Within HSE12, Zr₂Pt₂Ga intermetallic in C2/c, #15 is found to have a computed bandgap of 0.00 eV.
M-O₄TaY in C2/c, #15 was studied in GW (G₀W₀@HSE06), where its computed bandgap equals 6.34 eV. Experiment gives it a band gap of 5.0 eV (transmittance).
MgCd₂O₃ (magnesium cadmium oxide) in C2/m, #12 was studied in HSEsol, where its computed bandgap equals 1.87 eV.
MgZnGa intermetallic in P6₃/mmc, #194 was studied in HSEsol, where its computed bandgap equals 0.00 eV.
Within HSE06 hybrid DFT, C10H8N2O2S2Sn in P-1 is found to have a computed bandgap of 3.33 eV.
AgB₂CuSe₄ in I4̄, #82 (+1.5% (001) biaxial strain) was studied in ωB97X, where its computed bandgap equals 6.97 eV.
Within HSE06 hybrid DFT, RbNaNpCl5 in C2/c is found to have a computed bandgap of 3.69 eV.
Within r2SCAN meta-GGA, La3Cu2Ag in P4/mmm is found to have a computed bandgap of 0.00 eV.
C₂₃H₆F₁₀O₂S₂ in P1̄, #2 was studied in HSE06+D3(BJ), where its computed bandgap equals 2.02 eV.
Na3LiGa4C4 in P-6m2 was studied in MS2 (remark: doubtful: the gap is so narrow that the bands may be crossed or inverted), where its computed bandgap equals 0.05 eV.
SrAg₂GaSn intermetallic in I4mm, #107 was studied in HSE06 hybrid DFT, where its computed bandgap equals 0.00 eV.
GeLu₂MgO₆ in P2₁/c, #14 was studied in HSE06 hybrid DFT, where its computed bandgap equals 6.56 eV.
AuSnBi in R-3m was studied in HSE06+D3(BJ), where its computed bandgap equals 0.00 eV.
Within HSE06 hybrid DFT, Ag₂CdGeSe₄ in I4̄, #82 is found to have a computed bandgap of 1.16 eV.
Within HISS, CGe₈Sn₃ in P3m1, #156 is found to have a computed bandgap of 0.00 eV.
Within HSE06 hybrid DFT, EuAgAs in P63/mmc is found to have a computed bandgap of 0.00 eV.